At the PBEsol level, Ti4C3N (Pm-3m) shows a speed of sound (longitudinal, polycrystalline) of 10.36 km/s, a polycrystalline transverse sound velocity of 6.342 km/s and a Debye temperature from elastic constants of 976.2 K.
According to PBEsol, zinc-blende boron phosphide (F-43m) (-3% uniaxial strain along [111]) has a speed of sound (longitudinal, polycrystalline) of 11.54 km/s, a polycrystalline transverse sound velocity of 7.406 km/s and a Debye temperature from elastic constants of 1081 K. In experiments on unstrained BP (F-43m), the Debye temperature is 950 K (calorimetric, T→0 limit from published cryogenic heat capacities).
According to PBEsol, AlSb (F-43m) has a speed of sound (longitudinal, polycrystalline) of 4.683 km/s, a polycrystalline transverse sound velocity of 2.615 km/s and a Debye temperature from elastic constants of 281.0 K. In the lab, AlSb (F-43m) shows a longitudinal speed of sound of 4.85 km/s (298 K), a transverse speed of sound of 2.84 km/s and a Debye temperature of 292 K (zincblende, 300 K).
According to PBEsol, rock-salt rubidium bromide has a speed of sound (longitudinal, polycrystalline) of 2.601 km/s, a polycrystalline transverse sound velocity of 1.423 km/s and a Debye temperature from elastic constants of 138.1 K. Experimentally, it has a longitudinal speed of sound of 2.58 km/s (298 K), a transverse speed of sound of 1.37 km/s (B1, polycrystal) and a Debye temperature of 134 K (rocksalt, calorimetric, low-temperature limit).